Compound; Symmetry; Case; Theory; Remark; Result; experiment
cubic Cr1 Li2 O4; Fd-3m; -; HSE06; -; calculated energy band gap 3.6 eV; -
6H-SiC; P63mc; +1.6% uniaxial strain along [0001]; PBEsol; without LO-TO splitting; highest optical phonon frequency at Γ 906 cm⁻¹; unstrained SiC (3-layer polytype, F-43m): highest zone-centre phonon = 795 cm⁻¹ (Raman)
orthorhombic Mo1 Se8 Ta1 W2; Pmm2; under biaxial strain of +2% in the (010) plane, other dimensions fixed; PBE+D3(BJ); -; "elastic strain energy 10.68 meV/atom; average in-plane stress (tensile positive) 4.180 GPa"; -
alpha-Zr; -; -; PBEsol; -; "calculated density 6.740 g/cm^3; avg. NN distance rNN 3.148 Å; unit cell dimension a 3.188 Å; lattice parameter c 5.108 Å; average distance from the Zr site to its 12 nearest neighbors 3.168 Å"; density = 6.52 g/cm³ (hexagonal, single crystal, 298 K), a = 3.23, c = 5.14 Å (hcp, 298 K)
cubic Al1 As4 B3; P-43m; -; PBEsol; -; "calculated density 4.695 g/cm^3; avg. NN distance rNN 2.156 Å; unit cell dimension a 5.026 Å; mean bond length at the Al site for 4-fold coordination 2.323 Å; mean bond length at the B site for 4-fold coordination 2.132 Å"; -
zinc-blende AlP; F-43m; under uniaxial strain of -2% in the [001] direction; PBEsol; without LO-TO splitting; highest optical phonon frequency at Γ 438 cm⁻¹; unstrained AlP (sphalerite, F-43m): zone-centre TO phonon = 439 cm⁻¹ (298 K)
orthorhombic Be1 Ir1 Zr1; Pnma; -; PBEsol; -; mean atomic volume 14 Å3/atom; -
AuIrF7; Imma; -; PBE; -; enthalpy of formation -1.3 eV per atom; -
hexagonal Bi1 In1 (11-20) surface; P6_3/mmc; t_film = 6.5 Å; PBE; -; E_surf 0.3 J m⁻²; -
Na2FeAgAs2; P-4m2; -; r2SCAN; -; magnetic moment per atom 0.0 μB/atom; -
tetragonal Te5 Y1; P4/nmm; -; r2SCAN+rVV10; -; "calculated density 6.31 g/cm^3; energy of cohesion 3.47 eV per atom; total DOS at the Fermi energy 0.406 per eV per atom"; -
orthorhombic Br1 Cl1; Aem2; -; r2SCAN; -; mean atomic volume 31 Å3/atom; -